DFT results

With MACE-MPA-0 (machine-learned potential), we obtain for Mg2STe (Pmc2_1) a volume of 28.6 Å³ per atom.

With r2SCAN+rVV10, we obtain for C13H11FeN2O9 (P-1) a volume of 9.8 Å³ per atom.

Calculations on antiperovskite Mn3PdN with DFT-r2SCAN yield a volume of 12.6 Å³ per atom. Experimentally, it has a volume of 12.60 Å³/atom (diffraction).

Calculations on Cd2SnSe3S (Cm) (uniaxial strain ∥ [001]: +1.2%) with DFT-HSE06 yield a volume of 29.7 Å³ per atom.

Calculations on Mg3HgSe4 (P-43m) with DFT-r2SCAN yield a volume of 27.0 Å³ per atom.

With DFT-PBEsol, we obtain for La2CoNi5Cu4 (Cmmm) a volume of 14.1 Å³ per atom.

With DFT-r2SCAN, we obtain for L12 MnPt3 (Pm-3m) (biaxially strained by -1% in the (111) plane) a volume of 14.8 Å³ per atom. Experiment gives unstrained MnPt3 (Pm-3m) a volume of 14.83 Å³/atom (diffraction).

Calculations on Ca3Cu12PdSn16O48 (Fmm2) with DFT-HSE06 yield a volume of 11.2 Å³ per atom.

Calculations on GaGeSe (R-3m) with HSEsol yield a volume of 24.1 Å³ per atom.

With BEEF-vdW, we obtain for Sc4ZrS (C2/c) a volume of 22.9 Å³ per atom.

With DFT-r2SCAN, we obtain for Zr2CoNi3Si4 (P-4m2) a volume of 13.5 Å³ per atom.

With HSE12s, we obtain for Ca3ZnN (Pm-3m) a volume of 23.5 Å³ per atom.

Calculations on SrO (P6_3/mmc) (starting from the wurtzite structure) with WC yield a volume of 20.0 Å³ per atom. When SrO (Fm-3m) is measured, the volume is 14.99 Å³/atom (diffraction).

With r2SCAN+rVV10, we obtain for SrCa3Pb2Te6 (C2/m) a volume of 33.7 Å³ per atom.

Calculations on Zr4Co4AlIn (C2/m) with DFT-PBEsol yield a volume of 16.1 Å³ per atom.

Calculations on Sn2Ge (Cmcm) with DFT-r2SCAN yield a volume of 30.9 Å³ per atom.

Calculations on TiRu2IrAl2 (Cmmm) with optB86b-vdW yield a volume of 13.8 Å³ per atom.

Calculations on C10H4Cl2N4S4 (P21/c) with rVV10 yield a volume of 13.8 Å³ per atom. In the lab, it shows a volume of 14.43 Å³/atom (293 K, diffraction).

With r2SCAN+rVV10, we obtain for Tl4BiBr7 (C2/m) a volume of 34.4 Å³ per atom.

With DFT-PBEsol, we obtain for C49 TiSi2 (uniaxial strain ∥ [001]: +1.5%) a volume of 14.0 Å³ per atom. As measured, unstrained TiSi2 (Fddd) has a volume of 14.14 Å³/atom (diffraction).

With DFT-r2SCAN, we obtain for Fe2Pd4Pt3 (C2/m) a volume of 14.6 Å³ per atom.

With rVV10, we obtain for PdWS2Se2 (C2/m) a volume of 20.7 Å³ per atom.

Calculations on PtCuAu14 (Amm2) with DFT-r2SCAN yield a volume of 17.1 Å³ per atom.

Calculations on Fe8Al3 (R-3m) with DFT-r2SCAN yield a volume of 12.2 Å³ per atom.

With PET-MAD-S 1.6+D3(BJ) (machine-learned potential), we obtain for YScGaN3 (Imm2) (at 5 GPa) a volume of 11.5 Å³ per atom.

With DFT-HSE06, we obtain for BeZrIrAl (F-43m) a volume of 14.8 Å³ per atom.

Calculations on Co2P (Fm-3m) with DFT-r2SCAN yield a volume of 11.1 Å³ per atom. In the lab, Co2P (Pnma) shows a volume of 10.92 Å³/atom (diffraction).

Calculations on Sr2NiCu (P6_3/mmc) with r2SCAN+rVV10 yield a volume of 29.4 Å³ per atom.

Calculations on SrCa2Si3O9 (P-1) with DFT-r2SCAN yield a volume of 12.8 Å³ per atom.

Calculations on Sr5S4Se (C2/m) with MACE-MPA-0 (machine-learned potential) yield a volume of 28.5 Å³ per atom.

With r2SCAN+U, we obtain for RbNa2UBr6 (R3) a volume of 35.3 Å³ per atom.

With r2SCANh, we obtain for K2HgSnSe4 (I-42m) (-3% biaxial strain in the (001) plane) a volume of 27.5 Å³ per atom. Measurements on unstrained K2HgSnSe4 (I-42m) find a volume of 28.27 Å³/atom (diffraction).